First-principles data

Compound, Symmetry, System, Functional, Calculated Eg [eV], measured
Pd₂TeSeO₆, Cm, uniaxially strained by +1% along [010], mBEEF, 1.29, -
MgSc₂Au₂, P4/mbm, "(100) slab, 7.6 Å thick", BLYP, 0.00, -
C₁₅H₁₀O₂, P1̄, P = 2 GPa, evGW0@r²SCAN, 3.40, -
tellurantimony (Sb₂Te₃), -, [112̄0]–[11̄00] shear strain: +2.4%, GW (G0W0 from HSE06), 0.31, "unstrained Sb2Te3 (rhombohedral, R-3m): band gap 0.3 eV"
CsRbAgBi, Ama2, -, HSE06, 1.37, -
CaCeFeN₃, P2₁/m, -, r²SCAN, 0.32, -
ScAlN2, -, "(001) film, about 8 Å thick ({100} on the underlying cubic axes), with Ga for the outermost Sc", HSE06, 1.65, -
FeW₃(PO₄)₆, P1, -, HSE06, 1.46, -
BaMg₂F₈, C2/m, -, HSE06, 3.95, -
Li2CaSiO4, I-42m, -, r²SCAN, 6.22, -
RbNaAgCl₃, P2₁/m, -, r²SCAN+rVV10, 2.97, -
K₃SbS₂Se₂, Fmm2, -, HSE12s, 2.91, -
BaIn₂Te₄, Cccm, -, HSE06, 1.73, -
Sn4B2TeSe, P-6m2, -, LDA, 0.00, -
Sr₂NCl, Fd3̄m, -, r²SCANh, 2.29, -
Ga₄In₂PSb₅, P3m1, ε_biax = +2.4% in the (112̄0) plane, PBEsol, 0.00, -
NaYbS₂, R3̄m, -, HSE06, 2.24, band gap 2.7 eV (optical absorption)
EuIr₂Ge₂, I4/mmm, -, r²SCAN, 0.00, -
Sr₂FeVO₆, P4/mmm, -, r²SCAN+U, 0.00, -
Au₅AlSn₂, C2/m, -, HSE06, 0.00, -
LaYRh₂, Amm2, -, r²SCAN, 0.00, -
K₂IrBr₆, Fm3̄m, -, HSE06, 0.00, -
LaO₂, Amm2, "(010) slab, 7.4 Å thick", HISS, 3.57, -
TiPt4SSe9, P3m1, -, HSE06, 0.00, -